With r²SCAN, we obtain for a Sc3In contact to CdTe (001) an interface energy of -0.74 J m⁻².
With r²SCAN, we obtain for α-tellurium(IV) oxide (ε_[001] = +1%, uniaxial) a volume of 15 Å3/atom. Measurements on unstrained TeO2 (P41212) find a volume of 14.66 Å³/atom (diffraction).
Calculations on FeRuIrSi in F-43m with r²SCAN yield a site-resolved magnetic moment (Fe) of 3.32 Bohr magnetons, a site-resolved magnetic moment (Ru) of 0.74 Bohr magnetons and a site-resolved magnetic moment (Ir) of 0.48 Bohr magnetons.
Calculations on the 193Ir Mössbauer spectrum of CoRh2Ir9 in P4/mmm with r²SCAN yield an average Mössbauer isomer shift (IS) referenced to iridium metal of 0.29 mm/s.
Calculations on carbon replacing oxygen in laurionite-type lead hydroxide iodide with r²SCAN with HSE06 band edges yield a zero-phonon line (ZPL) for electron capture at q = +1 of 1.87 eV, a Franck–Condon relaxation energy on electron trapping by the +1 charge state of 0.91 eV, an average phonon energy for electron capture in charge state +1 of 49 meV, a classical activation energy for non-radiative electron capture by a centre of charge +1 of 0.25 eV, a peak photon energy emitted if electron capture by the +1 charge state is radiative of 0.95 eV and an emission linewidth at 300 K for electron capture by the +1 charge state of 0.58 eV.
Calculations on a (301) slab of Nb8V in I4/mmm with r²SCAN yield a surface formation energy of 2.2 J m⁻².
Calculations on N on O's site next to Sc on Zr's site in monoclinic ZrO2 in P21/c with PBE0 (remark: the host may rearrange around N_O–Sc_Zr(+3)) yield a pair binding energy (positive if bound) for N_O⁴⁺ + Sc_Zr⁻ -> (N_O-Sc_Zr)³⁺ of 1.11 eV.
With r²SCAN + SOC, we obtain for AgRhMo2O8 in P-3m1 a spin splitting of the valence band of 0.00 meV, a VB spin-splitting coefficient α of 0.00 eV Å, a spin splitting of the conduction band of 0.00 meV and a SOC-induced spin-splitting parameter α (conduction band) of 0.00 eV Å.
Calculations on In2Al6N4Sb3As in Cm (on the lattice of Ga2Al6N4Sb3As) with r²SCAN yield a calculated band-gap energy of 0.0 eV.
With MACE-MPA-0 (machine-learned potential), we obtain for Al4PBiSb2 in I-42m (remark: without LO-TO splitting) a top zone-centre optical mode of 336 1/cm.
Calculations on Sc3SbO7 in C2221 with r²SCAN yield an electron band mass of 1.90 m0.
With r²SCAN, we obtain for DyMn6Sn6 in P6/mmm (remark: 4f moments left out; the magnetic order is undecided) a maximum local magnetic moment of 3.65 Bohr magnetons, a saturation magnetic polarisation Js of 0.00 T, an abs(P(EF)) of 0.00 % and an energy of the lowest non-ferromagnetic order relative to the ferromagnetic state of -1 meV per magnetic atom. As measured, it has an ordered moment of 9.97 μB (for Dy, quoted experimental value) and a saturation moment per atom of 0.2385 μB (4.2 K, high-field free-powder magnetisation).
Calculations on KLiCeS3 in P21/m with HSE06 yield a calculated band-gap energy of 2.2 eV.
With r²SCAN+rVV10, we obtain for RbCuMgTe2 in Cmme an energy above the ground-state hull of 81 meV atom⁻¹, an energy of cohesion of 3.15 eV atom⁻¹, a mass density of 4.44 g/cc and a ΔHf (incl. SOC) of -0.787 eV atom⁻¹.
Calculations on silver(I) iodate in Pca21 with r²SCANh yield a calculated band-gap energy of 3.7 eV. When it is measured, the band gap is 3.4 eV (approximate value).
With r²SCAN+rVV10 shifted to the HSE06 gap, we obtain for Pb2P2Se6 in P21/c a refractive index at 589 nm in a direction 8° from the a axis of 3.39, an index of refraction along b at a wavelength of 589 nm of 3.42 and a refractive index at 589 nm approximately along c* of 3.49.
With HSE06 + SOC, we obtain for Si2BAs in I-42d a Seebeck coefficient S of the undoped material at 300 K of -153 μV/K, a Seebeck coefficient S of the undoped material at 600 K of -69 μV/K and a Seebeck coefficient S of the undoped material at 900 K of -27 μV/K.
Calculations on manganese hexafluorozirconate in R-3 with r²SCAN+U yield an elastic constant C15 of -1.2 GPa.
With r²SCAN + SOC, we obtain for conduction electrons in Sr3CaPtO6 in R-3c a Seebeck coefficient at 600 K and a carrier concentration of 1e+18 cm⁻³ of -833 μV/K, a Seebeck coefficient at 600 K and a carrier concentration of 1e+19 cm⁻³ of -635 μV/K, a Seebeck coefficient at 600 K and a carrier concentration of 1e+20 cm⁻³ of -436 μV/K and a Seebeck coefficient at 600 K and a carrier concentration of 1e+21 cm⁻³ of -237 μV/K.
Calculations on BaMgSe2 in Cmcm with r²SCAN+rVV10 (remark: elastically unstable) yield an elastic constant C44 of -4.0 GPa, an elastic constant C55 of 22.2 GPa and an elastic constant C66 of 38.3 GPa.
With r²SCAN, we obtain for Cs2U3O8(TeO3)2 in P-1 an electron effective mass in a direction tilted 3 degrees from the a axis of 17 m0.
Calculations on Ni5Si3 in I4cm with r²SCAN yield a L* of 77, an a* coordinate in CIELAB color space of 0.00, a CIELAB b* (+ yellow, − blue) of 8 and a chroma (C*ab) of 8.
Calculations on hydrogen at an interstitial site in SrZn2(AsO4)2 in P21/c (defect formation energy minimized over growth conditions) with r²SCAN with HSE06 band edges yield a formation energy at the VBM for charge state +1 of -2.21 eV and a formation energy at the VBM for charge state -1 of 4.82 eV.
Calculations on magnesium zirconium molybdate in Pna21 with HSEsol yield a calculated band-gap energy of 5.1 eV.
With r²SCAN+rVV10, we obtain for In5Bi2 in C2/m a density of electronic states at εF of 0.49 per eV per atom.
With MACE-MPA-0 (machine-learned potential), we obtain for Ag2LaYSe4 in P2/m a lowest zone-center optical phonon frequency (negative if imaginary) of 13.45 1/cm.
Calculations on HfPd9Sn2 in P4/mmm with r²SCAN yield a plasma energy ħω_p of 2.76 eV, an RMS Fermi velocity of 5.16 ×10⁵ m/s, a ρ·λ of 34.7 ×10⁻¹⁶ Ω m², a minimum plasma frequency of 2.50 eV, a Drude plasma energy (maximum over directions) of 2.89 eV and a product of resistivity and electron mean free path along the most favourable axis of 32.1 ×10⁻¹⁶ Ω m².
With r²SCAN with HSE06 band edges, we obtain for a MgPt/amorphous Al2O3 stack (remark: a learned potential made the glass; doubtful) a Schottky barrier height for holes of 4.58 eV.
With r²SCAN+rVV10 shifted to the HSE06 gap, we obtain for HoI2Br in C2/m a static refractive index n(0) of 2.01, an ε∞ of 4.03, an optical constant n at 589 nm of 2.08, an optical birefringence (λ → ∞) of 0.071, a double refraction for 589 nm light of 0.088 and a νd of 19.
With r²SCAN, we obtain for Y2RuRhAl in Imm2 a ρ × λ (worst axis) of 24.1 ×10⁻¹⁶ Ω m².
With r²SCAN+U, we obtain for Li2MnAlO4 in P21/c a magnetization M of 0.0 μB/atom.
With r²SCAN, we obtain for NiPd2Cu in P4/mmm a bare intraband plasma frequency ħω_p of 6.24 eV, a localized surface plasmon resonance quality factor −ε1/ε2 at 633 nm of 0.69, a fraction of incident sunlight absorbed by an opaque specimen of 30 %, a daylight transmittance of a 10 nm film of 25 %, a width of the photon-energy range with hyperbolic dispersion of 0.00 eV and a mean imaginary part of the interband dielectric function from 800 to 2500 nm of 37.